Laboratory data

formula & method & cell volume V [Å³] \\
\hline
GaN (P63mc, 4 atoms per cell) & experiment & 45.19 \\
Na2Ti2Si2O9 (Pbcn, Z = 4, diffraction) & experiment & 660.5 \\
Se (rhombohedral, R-3, hexagonal axes, 18 atoms per cell) & experiment & 495.1 \\
NaBr (cubic, Fm-3m, Z = 4, 298 K, asymmetric X-ray film method) & experiment & 213.1 \\